Q: What does r²SCAN+rVV10 give for C20H12FeN8Pt (space group P-1)?
A: The m_h* (DOS) is 5.2 m_e, the N_V (300 K) is 3e+20 cm^-3 and the energy separation between the two highest valence bands is 0.01 eV.

Q: What does r²SCAN+U give for the barium manganese niobium oxide Ba₂MnNbO₆ (space group I4/mmm, tetragonal) (evaluated at temperature T = 300 K)?
A: The κ_L along a is 7.4 W/mK, the κ_lat (b axis) is 7.4 W/mK and the lattice thermal conductivity along the c axis is 5.0 W/mK.

Task: estimate the r²SCAN+U shifted to the HSE06 gap result for RaNiO2 (space group Cmcm).
Answer: calculated absorption threshold measured from the band-gap energy 0.04 eV, absorption threshold for vertical transitions at α = 10 μm⁻¹ 3.75 eV, coefficient of direct absorption for 589 nm light 0.00 per μm and maximum theoretical PV efficiency for a 0.5-micrometer-thick absorber (direct absorption only) 8.3 %

Q: What does r²SCAN+rVV10 give for CuAsBrCl₆ (space group P1, triclinic)?
A: The calculated energy band gap is 0.84 eV.

Task: estimate the r²SCAN+rVV10 with HSE06 band edges result for boron on the carbon site in pentacene (space group P2₁, monoclinic) (2a site at (0.18, 0.66, 0.23)).
Answer: no. of unpaired electrons for defect charge 0 1 and no. of unpaired electrons for defect charge -1 0.00

Task: estimate the r²SCAN result for YPt3Ga6 (space group P21/m).
Answer: DOS(E_F) (with SOC) 0.33 per eV per atom

Task: estimate the r²SCAN+U result for orthorhombic yttrium cobaltite.
Answer: heat capacity per unit mass at room temperature 0.481 J g⁻¹ K⁻¹

Task: estimate the HSE result for Rb₂UI₄Br₂ (space group C2/m, monoclinic).
Answer: calculated direct band gap 2.60 eV

Task: estimate the MACE-MPA-0 (machine-learned potential) result for Nb2Ni3Si4 (space group P-3m1).
Answer: formation energy from the elements -0.28 eV atom⁻¹

Q: What does r²SCAN give for the La-Ru-Ga compound La₆Ru₂Ga (space group C2/m, monoclinic)?
A: The formation energy from the elements is -0.32 eV atom⁻¹.

Task: estimate the HISS result for the (110) surface of Ca4Au5In (space group P4/mmm) (5.0 Å film).
Answer: work function φ 2.97 eV

Task: estimate the r²SCAN with HSE06 band edges result for a neodymium interstitial in PbFCl-type neodymium oxychloride.
Answer: number of unpaired non-4f electrons (q = +3) 0.00, number of unpaired non-4f electrons (q = +2) 1, number of unpaired non-4f electrons (q = +1) 2 and number of unpaired non-4f electrons (q = -2) 1

Task: estimate the r²SCAN result for the scandium tantalum boride ScTa₂B₆ (space group P6/mmm, hexagonal) (remark: metallic, and in good metals electrons carry most of the heat).
Answer: Pugh's ratio B/G 1.15, longitudinal elastic wave velocity (v_l) 8.00 km/s, transverse wave speed c_T 5.08 km/s, mean sound velocity v_m 5.59 km/s, T_D 792 K and theoretical minimum κ_L 2.3 W/mK

Task: estimate the optB86b-vdW result for calcium fluoride (space group Fm3̄m, cubic).
Answer: v_L 6.61 km/s, transverse speed of sound 3.59 km/s and T_D 497 K
As measured, CaF2 (Fm-3m) has a longitudinal speed of sound of 6800 m/s, a transverse speed of sound of 3.64 km/s (isotropic average) and a Debye temperature of 508 K (calorimetric, low-temperature heat capacity).

Q: What does PET-OMat-S (machine-learned potential) give for GeSi₈C (space group R3m, rhombohedral) (+1.5% (101̄0) biaxial strain) (remark: without LO-TO splitting)?
A: The highest phonon wavenumber at q = 0 (without LO–TO splitting) is 710 cm-1.

Task: estimate the r²SCAN+rVV10 result for amorphous Y66Zr18Si9Hf7 oxide (remark: a learned potential made the glass).
Answer: harmonic vibrational heat capacity per unit mass at 500 K 0.512 J g⁻¹ K⁻¹ and harmonic vibrational heat capacity per unit mass at 600 K 0.528 J g⁻¹ K⁻¹

Q: What does r²SCAN+rVV10 with HSE06 band edges give for a missing silver atom in AgIn₃P₂Se₂ (space group P4̄m2, tetragonal) (in the growth environment that most promotes this defect)?
A: The formation energy for E_F in the middle of the band gap is 0.54 eV.

Q: What does GGA-PBEsol give for B₆N₅Sb (space group Pmm2, orthorhombic)?
A: The minimum optical phonon frequency ω_min at the Γ point (imaginary modes negative) is -537.9 cm-1.

Q: What does r²SCAN with HSE06 band edges give for magnesium on the lanthanum site in lanthanum fluoride selenide (space group P6₃/mmc, hexagonal) (in the growth environment that most promotes this defect) (remark: further charges may be stable)?
A: The ΔE_f(q = 0) with the Fermi energy at the VBM is 2.90 eV and the ΔE_f(q = -1) with the Fermi energy at the VBM is 3.30 eV.

Q: What does r²SCAN give for the Zr-Co-Pt compound Zr₂Co₂Pt (space group P4/mbm, tetragonal)?
A: The worst-axis resistivity scaling figure of merit ρ_0 × λ is 14.5 ×10⁻¹⁶ Ω m² and the spin polarization of the current is 13 %.

Task: estimate the r²SCAN+U and HSE06 result for the strontium lanthanum iron oxide SrLa₂Fe₂O₇ (space group I4mm, tetragonal).
Answer: maximum longitudinal piezoelectric stress coefficient 2.09 C/m², highest longitudinal piezoelectric charge constant d 10.8 pC/N, max. piezo charge constant d (shear mode) 11.4 pC/N, absolute value of the hydrostatic piezoelectric charge coefficient 3.8 pC/N, maximum longitudinal g coefficient 35.6 mV m/N and square of the maximum thickness-mode electromechanical coupling factor 5.5 %

Task: estimate the r²SCAN result for Nb4GaSnC2 (space group P-6m2).
Answer: shear modulus μ 95.4 GPa, Young's modulus E 243 GPa, Poisson's coefficient ν 0.27, theoretical density 8.00 g/cm^3, bulk modulus 178 GPa and Ranganathan–Ostoja-Starzewski anisotropy index 0.32

Q: What does r²SCAN give for Nb₈PdGe₂Sb₄ (space group I4̄2m, tetragonal)?
A: The worst-axis resistivity scaling figure of merit ρ_0 × λ is 23.5 ×10⁻¹⁶ Ω m².

Q: What does r²SCAN+U give for the copper magnesium palladium oxide CuMgPdO₄ (space group Imma, orthorhombic)?
A: The energy above the ground-state hull is 23 meV atom⁻¹ and the theoretical density is 5.56 g/cm^3.